DFT results

Calculations on Rb2Zn2W3O12 [No. 146] with DD-r²SCANH with spin-orbit coupling yield a DD-r²SCANH Eg(min. direct) − Eg(fundamental) of 0.00 eV.

Calculations on Na2TiAs2 [No. 72] with r²SCAN+rVV10 (remark: without LO-TO splitting) yield a highest optical phonon frequency at Γ of 398 1/cm.

With DFT-r2SCAN, we obtain for neutral Ti on the Zr site in ZrTiN [No. 31] (24-atom host supercell) a mean radial displacement of the defect's first coordination shell (positive outward) of -0.078 Å and a largest host-atom relaxation distance of 0.094 Å.

Calculations on HgV4O8 [I4/m] with DFT-r2SCAN yield a mean atomic volume of 11.2 Å3/atom.

Calculations on GaP:Be (40% GaAs, [Be] = 10^18.8 cm⁻³, growth temperature 900 °C, anion share 0.4) with VASP (PBEsol) yield a common logarithm of the number of holes per cubic centimeter of 18.80, a log₁₀ of the solubility C_sol in cm⁻³ of 20.55 and a dopant chemical potential relative to saturation of -0.789 eV.

With DFT-PBEsol, we obtain for Zr2MoN [No. 194] a lowest Γ-point phonon frequency excluding acoustic modes (imaginary reported as negative) of -38.20 1/cm.

Experimentally, InGaP2 (alloy, F-43m) has an electron mass of 0.092 m_e (film, optically detected cyclotron resonance). With rSCAN, we obtain for CuAu-ordered InGaP2 [No. 115] (-1% (001) biaxial strain) a conduction-band effective mass of 0.11 m0.

With optB88-vdW, we obtain for a free-standing 2D crystal of PtNiSe2 (2L, θ = 180°, Se atop Se) a mean density of states in a window of roughly ±0.2 eV centred on EF of 0.523 states/eV per atom.